r2SCAN shifted to the HSE06 gap run on Ca3BN3 (P4/mmm) finished: calculated absorption onset energy minus bandgap = 0.92 eV, direct absorption onset at α = 10 μm⁻¹ = 2.86 eV, 589 nm absorption coefficient due to k-conserving transitions = 0.090 per μm, ideal PCE at 0.5 μm absorber thickness (direct transitions only) = 11.2 %
r2SCAN + spin-orbit coupling run on Mg3TiO2(BO3)2 (Pmc21), n-type conduction (remark: The electrons are so heavy that they may hop rather than move in bands, which the calculation assumes) finished: Seebeck coefficient at 600 K and a carrier concentration of 1e+18 cm⁻³ = -754 μV K⁻¹, Seebeck coefficient at 600 K and a carrier concentration of 1e+19 cm⁻³ = -555 μV K⁻¹, Seebeck coefficient at 600 K and a carrier concentration of 1e+20 cm⁻³ = -357 μV K⁻¹, Seebeck coefficient at 600 K and a carrier concentration of 1e+21 cm⁻³ = -156 μV K⁻¹
r2SCAN run on SnGe4S3Te2 (I4mm) finished: calculated E_gap = 0.22 eV
r2SCAN+U run on BaV(SO4)2 (R-3) finished: hull distance = 44 meV/atom, volumetric mass density = 4.06 g/cc
PBEsol run on MgCd2Zn3Te6 (Pmm2) finished: K_0 = 44 GPa
HSE06 run on zirconium tungstate (P213) finished: calculated E_gap = 5.20 eV; vs lab value: optical gap 4.0 eV (at an unstated temperature)
r2SCAN+rVV10 shifted to the HSE06 gap run on C6H12Cl2GeSe2 (Cmc21) finished: direct absorption onset at α = 1 μm⁻¹ = 3.38 eV, calculated absorption onset energy minus bandgap = 0.10 eV, direct absorption onset at α = 10 μm⁻¹ = 3.43 eV, 589 nm absorption coefficient due to k-conserving transitions = 0.00 per μm, ideal PCE at 0.5 μm absorber thickness (direct transitions only) = 1.8 %
MS-PBEl run on zinc hexafluorotitanate (Fm-3m), (001) plane strained biaxially by -3% finished: E_strained − E_unstrained = 20.66 meV/atom, average in-plane stress (tensile positive) = -7.894 GPa
r2SCAN run on Sc4CuAu2Zn (R-3m) finished: ħω_p (intraband, unscreened) = 4.29 eV, lowest principal unscreened plasma frequency = 4.19 eV, energy of the lowest plasmon mode = 12.49 eV, −ε_1/ε_2 at 633 nm = 0.14, solar absorptivity of the opaque material = 45 %, light transmittance τ_v of a 10 nm layer = 50 %
r2SCAN run on BaSr2Mn2Si4O14 (C2) (remark: the magnetic order is undecided) finished: net magnetic moment μ = 0.35 Bohr magnetons per atom
r2SCAN run on Mg5Pt4Zn4 (I4/m) finished: reflectivity at 450 nm = 63 %, reflectivity at 550 nm = 66 %, reflectivity at 633 nm = 72 %, reflectivity at 650 nm = 73 %
AM05 run on Al2In2P2AsSb (P1) finished: enthalpy of formation = -0.26 eV atom⁻¹